DFT results

## AlSiTe (R-3m)
r2SCAN+rVV10 results
conduction-band effective mass parallel to the ab plane: 0.66 m0
electron m* (∥ c): 0.78 m0

## monoclinic BaBiO3(10-1) covered by tetragonal NbP(101)
r2SCAN+rVV10 with HSE06 band edges results
remark: this method failed a lab check: a barrier's change between two metals on one substrate
n-SBH: -0.202 eV
p-SBH: 0.790 eV

## TiCoSi (Pnma)
optPBE-vdW results
calculated band gap Eg: 0.00 eV

## barium iron zirconium oxide (Ba3Fe2ZrO8) (P-3m1)
r2SCAN+U shifted to the HSE06 gap results
long-wavelength refractive index: 1.98
ε∞: 3.92
refractive index at 589 nm: 2.03
birefringence in the long-wavelength limit: 0.130
Δn(589 nm): 0.145
Abbe number: 26

## monoclinic BaMo2TeO9(100) surface, top layer O (out of 3 O), then 2 O (out of 3 O) and Mo2O, from the bulk band edges
DFT-r2SCAN results
surface electron affinity (EA): 5.33 eV

## amorphous B51Si49 oxide
DFT-r2SCAN results
remark: a learned potential made the glass
static relative permittivity: 3.639

## SbB2O4F (P32)
DFT-r2SCAN results
total (electronic + ionic) dielectric constant: 14.9

## hafnium platinum nickel silicide (HfPtNiSi2) (I-4m2)
HSE12 results
cell volume per atom: 14.5 A^3/atom

## C14H24Cl12MnN8Nb6 (Fm-3m)
r2SCAN+rVV10 results
maximum phonon frequency: 3173 cm⁻¹
frequency of the highest longitudinal optical (LO) mode at the Γ point: 3173 cm⁻¹
average phonon frequency: 908 cm⁻¹
equivalent Debye temperature for the first phonon frequency moment: 1742 K
widest phononic band gap: 853 cm⁻¹
energy of zero-point lattice vibrations: 168.8 meV/atom

## Ca3Si3O8(OH)2 (P-1)
DFT-r2SCAN results
cell volume per atom: 11.6 A^3/atom
measured: volume = 11.67 Å³/atom (diffraction)

## Ba4Al2Ge2AsP (Pm)
DFT-HSE06 results
threshold energy for strong absorption (10 per micrometer): 1.149 eV
imaginary part of the refractive index at 193 nm: 1.828

## hexagonal V2AlC(0001)/tetragonal CsAuCl3(112) interface
r2SCAN+rVV10 results
remark: this method failed a lab check: work of separation
ideal work of separation (W_sep): 2.97 J m-2